Calculated properties

W2GeSi3 (P4/nmm) | DFT-PBEsol | bulk modulus: 222 GPa
B2CF6O2 (No. 2) | r2SCAN+rVV10 | density: 2.10 g/cm³ | energy above competing phases: 10 meV/atom | cohesive energy: 5.37 eV/atom
SrIr3Al2 (P6/mmm) | DFT-r2SCAN | field gradient Vzz (Sr): 2.10 ×10²¹ V/m² | field gradient's asymmetry (Sr): 0.00 | quadrupole coupling size (Sr): 15.5 MHz | highest NQR line (Sr): 2.58 MHz | field gradient Vzz (Al): -3.25 ×10²¹ V/m² | field gradient's asymmetry (Al): 0.00
AlB2-type B2Lu(11-22) surface | DFT-r2SCAN | surface energy: 2.45 J/m²
MgTe (No. 176) | r2SCAN+rVV10 | highest phonon frequency: 305 cm-1 | mean phonon frequency: 156 cm-1 | Debye temperature of the mean phonon frequency: 300 K | widest phonon gap: 51 cm-1 | zero point energy: 29.1 meV/atom | isochoric specific heat at 298 K: 0.309 J/(g K)
MgTa2N4 (Cmcm), interstitial H | a hydrogen-like model (on r2SCAN's band mass) (remark: a hydrogen-like estimate) | defect's donor level, below the conduction-band bottom: 0.00 eV | defect's deepest level, from the nearer band edge: 0.00 eV
Cs3Y2Br9 (R-3c), at 300 K | r2SCAN+rVV10 | cubic forces at classical thermal displacements percent of harmonic: 24 | four phonon percent of heat carrying phonons scattering: 22 | tunnelling percent of conductivity: 39
Cl4I2K2Ti (No. 139) | r2SCAN+rVV10 shifted to the HSE06 gap | refractive index at 589 nm (across c): 2.22 | refractive index at 589 nm (along c): 2.41
MoPt2-type Ni2V, +2% uniaxial strain along [001] | vdW-DF3-opt2 | volume: 11.2 Å³ per atom [lab value: unstrained Ni2V (Immm): volume = 11.57 Å³/atom (diffraction)]
TiTe2(0001) with a NbIr3(100) overlayer | r2SCAN+rVV10 | work of separation: 1.93 J/m² | shortest distance across: 2.56 Å | contact potential: 0.0709 eV
B4C(010) with an In5Cl9(11-20) overlayer | r2SCAN+rVV10 | shortest distance across: 1.79 Å
AuLa2Rh4Sn3 (No. 115) | DFT-r2SCAN | mean Bader charge (La): 1.63 e | mean Bader charge (Rh): -0.85 e | mean Bader charge (Au): -0.67 e | mean Bader charge (Sn): 0.26 e
La2ZnPdO6 (P21/c), La vacancy, in equilibrium with the phases into which the crystal would decompose | r2SCAN with HSE06 band edges | formation energy with Fermi level at valence band top (charge -3): 8.81 eV
Mo2O8Zr (No. 164) | DFT-r2SCAN | energy above hull: 6 meV/atom | cohesive energy: 6.14 eV/atom | density: 3.71 g/cm³ [lab value: Mo2O8Zr (phase not stated): density = 3.9 g/cm³]
hexagonal NNi3 | phonons alone in r2SCAN, at 300 K | mean free path of electrons at 300 K in r2SCAN, with any correction for spin-orbit coupling: 6.1 nm | phonon-limited resistivity at 300 K: 28.67 μΩ cm [lab value: NNi3 (hexagonal, P6322): resistivity = 75 μΩ cm]
CaCu2O4 (I41/a), holes | r2SCAN + spin-orbit coupling (remark: The undoped crystal's own electrons and holes change the coefficient by 10 μV/K or more up to 10¹⁸ per cm³ at 600 K and up to 10¹⁹ at 900 K, and the second set's often at heavier doping and lower temperature too. Those values, of which some even have their sign reversed, hang on the gap, and on giving electrons and holes the same relaxation time. r2SCAN usually makes a gap too narrow; The holes are so heavy that they may hop rather than move in bands, which the calculation assumes) | Seebeck coefficient at 600 K (doping 1e+18 per cm³): 778 μV/K | Seebeck coefficient at 600 K (doping 1e+19 per cm³): 644 μV/K | Seebeck coefficient at 600 K (doping 1e+20 per cm³): 446 μV/K | Seebeck coefficient at 600 K (doping 1e+21 per cm³): 246 μV/K
BeW gate on a-ZrO2 | r2SCAN with HSE06 band edges (remark: a learned potential made the glass; doubtful) | hole barrier: 3.998 eV
YZn3N3 (P63/mmc), at 600 K | DFT-r2SCAN | median free path (heat carriers): 5.3 nm | median speed (heat carriers): 3.0 km/s | median lifetime (heat carriers): 2.0 ps
FeNa4O3 (No. 9) | r2SCAN+U | vibrational free energy (50 K): 48 meV/atom | vibrational free energy (100 K): 46 meV/atom | vibrational free energy (200 K): 34 meV/atom | vibrational free energy (298 K): 12 meV/atom | vibrational free energy (600 K): -93 meV/atom | vibrational free energy (1000 K): -291 meV/atom
Br6GdNa3 (No. 14) | r2SCAN+rVV10 | mean on site force constant (Na): 25 N/m | mean on site force constant (Gd): 143 N/m | mean on site force constant (Br): 50 N/m
O9Te4 (No. 148) | DFT-HSE06 | calculated least direct gap: 3.76 eV
Ag4BaZn (No. 187) | DFT-r2SCAN | bulk modulus: 63 GPa
CuIn5S8 (No. 5), at 300 K | DFT-r2SCAN | median free path (heat carriers): 100 nm | median speed (heat carriers): 2.1 km/s | median lifetime (heat carriers): 45 ps
Cs2O5Se2 (No. 8) | r2SCAN+rVV10 | energy of formation: -1.39 eV per atom
C4O4Ru (No. 72) | DD-RSH-CAM+SOC | calculated band gap: 4.14 eV
AsClS5 (No. 1) | r2SCAN+rVV10 | energy above hull: 30 meV/atom | cohesive energy: 3.01 eV/atom | density: 2.48 g/cm³
AlVW (No. 107) | DFT-r2SCAN | resistivity at 300 K: 31.1 μΩ cm
YSc2Cu, (110) film, about 8 Å thick (on the ordered crystal's own axes) | DFT-r2SCAN | work function: 3.38 eV
Ba5BiO2P (No. 8) | MACE-MPA-0 (machine-learned potential) | energy of formation: -1.64 eV per atom
NdFeO3 (Pnma) | optB88-vdW | energy of formation: -2.64 eV per atom [lab value: formation enthalpy = -2.824 eV/atom (298.15 K)]
BeLi4O3 (No. 9) | DFT-r2SCAN | mean Bader charge (Li): 0.88 e | mean Bader charge (Be): 1.73 e | mean Bader charge (O): -1.75 e
La2GeS (R-3m) | r2SCAN+rVV10 | field gradient Vzz (La): 1.26 ×10²¹ V/m² | field gradient's asymmetry (La): 0.00 | quadrupole coupling size (La): 6.28 MHz | highest NQR line (La): 1.35 MHz | field gradient Vzz (Ge): -0.22 ×10²¹ V/m² | field gradient's asymmetry (Ge): 0.00